crystal	symmetry	case	functional	calculated VBM–CBM gap [eV]	measured
Ac3RhSe2	Immm	-	HSE	0.00	-
Zr3S	Cmcm	-	mBEEF	0.00	-
Cr₂Se₃	#167	-	HSE	0.50	-
PtTe	#166	-	HSE	0.00	band gap 0 eV (a metal, no gap)
Al₂Se₃	#9	biaxial ε∥ = +1%, (001) plane	HISS	3.44	unstrained Al2Se3 (α, monoclinic, Cc): band gap 3.1 eV
MgS	P3m1	-	DD-r2SCANH	5.69	-
anti-Ruddlesden-Popper Ca₄P₂O	-	-	HSE	2.05	-
Cu₂OF₂	#72	-	r2SCAN+U	1.85	-
Rh2NiAl4	R-3m	(0001) surface, 13.3 Å film	r2SCAN+rVV10	0.00	-
SnMgCe	#62	-	r²SCAN	0.00	-
VNbMgO₂F₈	#8	ε_[100] = +1.2%, uniaxial	BEEF-vdW	2.59	-
cubic perovskite TaKO₃	-	-	HSE	3.52	band gap 3.5 eV (powder, diffuse reflectance)
ZrPuAs₂	#166	-	r²SCAN	0.00	-
InHg₂AgTe₃Se	#8	-	HSE	0.42	-
KRbSb₂S₄	#5	biaxial ε∥ = +1.6%, (001) plane	DD-RSH-CAM	3.14	-
kesterite ZnCu₂GeS₄	#82	-	AM05	0.69	band gap 1.85 eV (kesterite, direct)